First-principles data

scheelite calcium chromate(VI)
functional: r2SCAN meta-GGA
bulk over shear modulus: 2.20
longitudinal sound speed: 6.36 km/s
transverse sound speed: 3.38 km/s
mean sound speed: 3.78 km/s
Debye temperature: 488 K
minimum lattice thermal conductivity: 1.4 W/(m K)

HgTi2O5 [P-1, No. 2]
functional: r2SCANh, of the electrons alone, at long wavelengths
birefringence: 0.318
refractive index: 2.239

Cd2GeSiAs2P2 [P1]
functional: r2SCAN meta-GGA
formation energy: -0.20 eV/atom

Ca3YGa4 [P4/mmm, No. 123]
functional: r2SCAN meta-GGA
states at the Fermi level: 0.47 per eV per atom

CdI2 on PtSe2
functional: r2SCAN+rVV10
binding energy: 11.41 meV/Å²
spacing: 3.659 Å
interface dipole: -0.125 eV

CuAgHgSiS4 [I-4, No. 82]
functional: mBEEF
formation energy: -0.41 eV/atom

ZrFe3Ge2 [P63/mmc, No. 194]
functional: r2SCAN meta-GGA
largest atomic moment: 2.82 μB
magnetisation: 0.00 T
size of the spin polarisation at Fermi level: 0.00 %
lead of parallel spins over the best other order: -51 meV per magnetic atom

two-layer pseudowollastonite (monocalcium silicate) [C2/c, No. 15], H_i
functional: r2SCAN with HSE06 band edges
transition level above valence band (+1/-1): 4.24 eV
transition level below conduction band (+1/-1): 2.30 eV

Y2RuIrIn [Imm2, No. 44]
functional: r2SCAN meta-GGA
resistivity at 300 K: 43.0 μΩ cm

MnCo5Al4 (001) [P4/mmm, No. 123], outermost layer Co, subsurface Mn
functional: r2SCAN meta-GGA
work function: 4.31 eV

TiV2Sb [P42/mmc, No. 131]
functional: r2SCAN meta-GGA
remark: With all its spins parallel, the crystal lies 40 meV per spin above this order in r2SCAN, which is far less than in the model. So its spins don't follow the model, and none of these values can be relied on
Curie Weiss temperature: -1100 K

Ba6Te5Se [C2/m, No. 12]
functional: r2SCAN+rVV10
hole mass (at 7° from a): 0.68 m_e
hole mass (along b): 0.69 m_e
hole mass (at 7° from the normal to the ab plane): 0.70 m_e

YAlIrO6 [P-31c, No. 163]
functional: r2SCAN with spin–orbit coupling
magnetic anisotropy constant: 13.4 MJ/m³

EuLuF5 [C2/c, No. 15]
functional: r2SCAN meta-GGA
nearest neighbours (Lu–F): 2.20 Å
nearest neighbours (Eu–F): 2.54 Å

La3Ga2 [I4/mmm, No. 139], +3% isotropic strain within the (001) plane
functional: DFT (PBEsol)
lowest optical phonon at the zone centre (negative if imaginary): 41.89 cm⁻¹

rhombohedral indium(II) selenide
functional: HSE06+D3(BJ)
calculated smallest direct gap: 1.148 eV
measured: smallest direct gap 1.35 eV (rhombohedral)

GaP0.375As0.625/GaP heterostructure, pseudomorphic on GaAs0.1875P0.8125(110)
functional: HSE06 with spin–orbit coupling
electron barrier from the first layer into the second: 0.045 eV
hole barrier from the first layer into the second: 0.442 eV
calculated first layer's gap: 1.694 eV
calculated second layer's gap: 2.181 eV

tetragonal NbTe4(100)/hexagonal MoS2(0001) interface, lattice match 2
functional: r2SCAN+rVV10
remark: this method failed a lab check: work of separation
work of separation: 0.264 J/m²

La2Mg3Zn [R-3m]
functional: r2SCAN meta-GGA
bulk modulus: 41 GPa

MoSb2Se [P21/c, No. 14]
functional: r2SCAN meta-GGA
mean Bader basin volume (Mo): 15.0 Å³
mean Bader basin volume (Sb): 30.3 Å³
mean Bader basin volume (Se): 26.0 Å³

In3GaAsSb3 (11-20) [R3m, No. 160], 11.2 Å thick layer
functional: r2SCAN meta-GGA
surface ionization energy: 4.80 eV

tungstenite (tungsten(IV) sulfide) [P63/mmc, No. 194], Ru_i
functional: r2SCAN+rVV10 with HSE06 band edges
transition level above valence band (+2/+1): 0.19 eV
transition level below conduction band (+2/+1): 1.38 eV
transition level above valence band (+1/0): 0.39 eV
transition level below conduction band (+1/0): 1.19 eV
transition level above valence band (0/-1): 0.82 eV
transition level below conduction band (0/-1): 0.76 eV

cadmium selenate [Pmn21, No. 31]
functional: r2SCAN meta-GGA
mean Bader charge (Cd): 1.46 e
mean Bader charge (Se): 2.97 e
mean Bader charge (O): -1.11 e

Ca2BiO2(AsO4) [Cmc21, No. 36]
functional: a hybrid's calculation of manganese's light (HSE06 ΔSCF on r2SCAN+U's structure, scaled to measurement)
energy of Mn²⁺'s emission: 1.948 eV

C8H9NO6 [Pc]
functional: r2SCAN+rVV10
energy above hull: 186 meV/atom
cohesive energy: 4.93 eV/atom
density: 1.59 g/cm³

Mn5C2 [C2/c, No. 15]
functional: r2SCAN meta-GGA
remark: without LO-TO splitting
highest zone-center phonon: 611 cm-1

β-Al1.5Ga0.5O3/β-Al1.25Ga0.75O3 on β-Al1.5Ga0.5O3(001)
functional: a dielectric-dependent hybrid with spin–orbit coupling
remark: this method failed a lab check: barrier for holes
hole barrier from the first layer into the second: -0.092 eV

Ti4Co [I4/m, No. 87]
functional: r2SCAN meta-GGA
log moment slope with log volume: 3.67
hydrostatic bulk modulus: 122 GPa

LaMg6Ni6 [Immm, No. 71]
functional: r2SCAN meta-GGA
electrons per atom (filled shells, La 5d): 3.1
band centre from the Fermi level (filled shells, La 5d): -2.15 eV
electrons per atom (filled shells, La 4f): 0.2
band centre from the Fermi level (filled shells, La 4f): -1.52 eV
electrons per atom (filled shells, Ni 3d): 9.0
band centre from the Fermi level (filled shells, Ni 3d): -1.57 eV

C13H17NO3 [P-1, No. 2]
functional: r2SCAN+rVV10
electrons per atom (filled shells, C 2p): 2.8
band centre from the valence band top (filled shells, C 2p): -4.78 eV
electrons per atom (filled shells, H 1s): 0.7
band centre from the valence band top (filled shells, H 1s): -5.54 eV
electrons per atom (filled shells, O 2p): 4.7
band centre from the valence band top (filled shells, O 2p): -2.82 eV

C3H9ClSi [P21/m]
functional: BLYP+D3
remark: doubtful
hole mass (harmonic mean over directions): 2.250 m_e

SrMg9Al3 [C2/m, No. 12]
functional: r2SCAN meta-GGA
density: 2.20 g/cm³
energy above competing phases: 19 meV/atom
cohesive energy: 2.22 eV/atom
states at Fermi level: 0.37 per eV per atom